DFT results

At the a learned potential, on a structure that the potential relaxed and DFT didn't level, Pt₂Si (space group No. 58) shows a volume after relaxation with a machine-learning interatomic potential instead of DFT of 14.94 Å³ per atom, a MLFF formation energy E_form of the MLFF-optimised structure without DFT re-optimisation of -0.526 eV atom⁻¹ and a MLIP energy above competing phases (MLIP-relaxed structure, no DFT relaxation) of 129 meV per atom. In experiments on Pt2Si (I4/mmm), the volume is 15.49 Å³/atom (diffraction) and the formation enthalpy is -190 kJ/mol (298.15 K, calorimetry).
According to a learned potential, on a structure that the potential relaxed and DFT didn't, Zr₅Co₂Ni₃InSn₄ (space group No. 5) has a volume after relaxation with a machine-learning interatomic potential instead of DFT of 18.97 Å³ per atom, a MLFF formation energy E_form of the MLFF-optimised structure without DFT re-optimisation of -0.553 eV atom⁻¹ and a MLIP energy above competing phases (MLIP-relaxed structure, no DFT relaxation) of 87 meV per atom.